DFT results

DFT (r2SCAN) run on Y2Sc6O (I4/mmm, No. 139) finished: electric field gradient V_zz at Y = 0.13 ×10²¹ V/m², asymmetry parameter of the electric field gradient at Y = 0.00, electric field gradient V_zz at O = 0.91 ×10²¹ V/m², asymmetry parameter of the electric field gradient at O = 0.00, magnitude of the O quadrupole coupling constant = 0.566 MHz, highest pure quadrupole resonance frequency of oxygen = 0.170 MHz
DFT-PBEsol run on La4NiPt3Bi4 (P-43m, No. 215) finished: compression modulus = 86 GPa
HSE06, on the structure from r2SCAN+U, of the electrons alone, at long wavelengths run on MgV4O10 (Amm2, No. 38) finished: optical index n = 1.901, n_max − n_min = 0.270
DFT (r2SCAN) run on Zr2Se (Pnnm, No. 58), Se and Zr on each other's sites, charge: 0 (remark: ends as another defect, in which an exchanged atom lies far from the site that it was given) finished: site-exchange energy for two neighboring atoms = 2.44 eV
DFT (r2SCAN) run on HfTaSn (P4/nmm, No. 129) (remark: elastically unstable) finished: C11 = 162 GPa, C12 = 171 GPa, C13 = 102 GPa, C33 = 250 GPa, C44 = 55.2 GPa, C66 = 146 GPa
r2SCAN with HSE06 band edges run on Cu2SiSeS2 (Imm2, No. 44), interstitial H finished: E(+1/-1) - E_VBM = 0.55 eV, E_CBM - E(+1/-1) = 0.71 eV
DFT (r2SCAN) run on Y3As2S (P-3m1, No. 164) finished: real part of the dielectric function at 633 nm = 6.6, imaginary part of the relative permittivity at 633 nm = 3.5
r2SCAN+rVV10 run on Ca2MgSb2 (Cmc21, No. 36) finished: electron effective mass = 0.32 m_0
DFT (r2SCAN) run on DyCoSi (Pnma) finished: plasma energy = 2.18 eV, √⟨v_F²⟩ = 2.10 ×10⁵ m/s, interconnect figure of merit ρλ = 23.7 ×10⁻¹⁶ Ω m², ħω_p,min = 2.06 eV, plasma frequency along the direction where it is highest = 2.26 eV, ρλ along the most favorable axis = 22.6 ×10⁻¹⁶ Ω m²
DFT (r2SCAN) run on CaGe2O5 (Pbcn, No. 60) finished: total magnetic moment per atom = 0.0 μB per atom
hybrid DFT (HSE06) run on YF3 (Pmmn, No. 59) finished: volume per atom = 12 Å³ per atom [measured: YF3 (Pnma): volume 11.96 Å³/atom (diffraction)]
DFT (r2SCAN) run on ScHf2Zr3N6 (C2/m, No. 12) finished: C11 = 474 GPa, C12 = 141 GPa, C13 = 168 GPa, C22 = 475 GPa, C23 = 170 GPa, C33 = 438 GPa
DFT (r2SCAN) run on Co2NiB2 (C2/m, No. 12) finished: density = 7.89 g cm⁻³, E_coh per atom = 5.53 eV per atom, N(E_F) = 0.274 per eV per atom
DFT (r2SCAN) run on La3RuAu2 (Cmmm, No. 65) finished: volume per atom = 25 Å³ per atom
r2SCAN+rVV10 run on La2AgGeSe5 (Cmc21, No. 36) finished: mean net atomic charge of Ag from Bader analysis = 0.34 e, mean net atomic charge of La from Bader analysis = 1.85 e, mean net atomic charge of Ge from Bader analysis = 0.83 e, mean net atomic charge of Se from Bader analysis = -0.98 e
hybrid DFT (HSE06) run on Ba2Ni(OH)6 (P21/c, No. 14) finished: calculated direct gap E_g^dir = 5.25 eV
r2SCAN+rVV10 run on TlNdTe2 (R-3m) (remark: without LO-TO splitting) finished: highest phonon wavenumber at q = 0 (without LO–TO splitting) = 142 cm^-1
DFT (r2SCAN) run on Pd6Ag2S (Fm-3m, No. 225) finished: CIE 1976 lightness = 71, redness (a*) = 1, CIE 1976 b* coordinate = -1, CIE 1976 a,b chroma = 1
DFT (LDA) run on Ga4Al2P3As3 (Pm, No. 6), neutral Al on the As site (site 1 of 3), 24-atom supercell finished: calculated energy of the lowest unoccupied state relative to the highest occupied state = 0.000 eV
G0W0@r2SCAN run on VRu (P4/nmm, No. 129) finished: τ_e at 2 eV (G₀W₀) = 6.2 fs, mean free path for inelastic scattering of 2 eV electrons at the G0W0 level = 1.5 nm, mean free path for inelastic scattering of 5 eV electrons at the G0W0 level = 1.3 nm, G0W0 quasiparticle lifetime of holes 2 eV below the Fermi level = 8.2 fs, G0W0 hole inelastic mean free path at 2 eV = 2.7 nm
DFT-PBEsol run on MgAu2Ga (Fm-3m) finished: lowest zone-center optical phonon frequency (negative if imaginary) = 68.51 cm^-1
DFT (r2SCAN) run on Ni2Cu (C2/c, No. 15), (001) slab, 6.1 Å thick film finished: surface energy σ = 1.8 J/m²
DFT (r2SCAN) run on LaTiTa3O11 (C2, No. 5) finished: ΔH_f = -3.3 eV per atom
DFT (r2SCAN) run on eulytite (Bi4Si3O12), (110) slab, terminated by a half layer of O, with a half layer of Bi, a half layer of O, Si, 2 O, Bi, O, O, Si, O, O, Bi, 2 O, Si and 2 O beneath finished: outward relaxation of surface O atoms relative to the slab center = -0.29 Å